DFT results

Crystal  Space group  Case  expt.  Theory  Remark  Result
Fe3 O6 V1  Pc  -  -  r²SCAN+U  -  energy gain of the most stable altermagnetic configuration over the lowest non-altermagnetic one 11.2 meV per magnetic atom; mean altermagnetic spin-splitting energy ⟨ΔE⟩ 0.034 eV; largest altermagnetic splitting between spin-up and spin-down bands 0.12 eV
beta-cristobalite silicon dioxide  I-42d  -  SiO2 (P3121): volume = 12.58 Å³/atom (diffraction)  Vashishta (force field)  -  V/N 14.5 Å³ per atom
nickel monoxide  Fm-3m  start: HSE06  band gap = 3.6 eV  G0W0@HSE06  -  E_g (G0W0/HSE06) 5.00 eV; minimum spin-conserving direct band gap (HSE06+G0W0) 5.37 eV; spin splitting of the conduction band edge (HSE06+G0W0) 0.00 eV; valence band edge spin splitting (HSE06+G0W0) 0.00 eV
Al2 Ho1  P6/mmm  -  -  DFT (r2SCAN)  -  V/N 20.5 Å³ per atom
Hg1 Mg1 Te3 Zn1  P3m1  -  -  DFT-LDA  -  V/N 30.9 Å³ per atom
C1 N2 Nb2 V1  P-6m2  -  -  SevenNet-l3i5 (machine-learned potential)  -  V/N 10.8 Å³ per atom
Al5 As3 Ga1 Sb3  P3m1  -  -  DFT (r2SCAN)  doubtful: the gap is so narrow that the bands may be inverted  m_h* (harmonic average over directions) 0.218 m0
molybdenum monophosphide  P-6m2  -0.75% uniaxial strain along [1-100]  -  DFT (PBEsol)  -  e-ph coupling constant 0.267; electron MFP at 300 K 11.33 nm
Rb2Pt3Te4  Fmmm  -  -  r²SCAN+rVV10  -  m*_DOS,e 0.85 m0; effective electron mass m_n* in the direction of lowest mass 0.33 m0; effective electron mass m_n* in the direction of largest mass 1.05 m0; splitting between the lowest and next conduction bands at the conduction band minimum 1.02 eV; hole density-of-states effective mass 0.74 m0; m_h* along the lightest direction 0.34 m0
Sr2MoWO8  I-4  -  -  DFT (PBE)  -  V/N 15.2 Å³ per atom
Gd3Ru2Ge3  Cmcm  -  -  DFT (r2SCAN)  -  ρ 9.02 g/cc; E_hull (compound itself excluded from the hull) 15 meV per atom; cohesive energy (E_coh) 5.31 eV per atom; Fermi-level density of states 0.39 per eV per atom
caesium tetrafluorobromate  C2/m  -  -  hybrid DFT (HSE06)  -  optical permittivity ε_opt 2.23; minimum optical phonon frequency at q = 0 40 cm^-1; highest optical phonon frequency for q → 0 including the nonanalytic term 584 cm^-1